Simulation summary

SbO₂ [Pna2₁] by r²SCAN+D3 → ΔE_f -1.54 eV atom⁻¹ [experimental value: formation enthalpy = -453.6 kJ/mol (298 K, Kubaschewski thermochemical tables)]
CrPt₁₂In₃ [P4/mmm] by r2SCAN → ΔE_f -0.41 eV atom⁻¹